Calculated properties

rock-salt HfN (Fm-3m)
functional: PBEsol with the coupling to phonons
γ: 2.43 mJ/(mol K²)
experimental value: Sommerfeld coefficient = 2.72 mJ/(mol K²) (nearly stoichiometric composition)

C$_{2}$SiTi$_{3}$ MAX phase
functional: PBEsol with the coupling to phonons
γ: 6.48 mJ/(mol K²)
experimental value: Sommerfeld coefficient = 5.208 mJ/(mol K²)

orthorhombic B$_{2}$Ru
functional: PBEsol with the coupling to phonons
γ: 1.99 mJ/(mol K²)
experimental value: Sommerfeld coefficient = 1.65 mJ/(mol K²) (from 0.085 to 3 K, from the heat capacity, on a polycrystal)

Mo2B (I4/m)
functional: PBEsol with the coupling to phonons
γ: 9.42 mJ/(mol K²)
experimental value: Mo2B (I4/mcm): Sommerfeld coefficient = 8.52 mJ/(mol K²)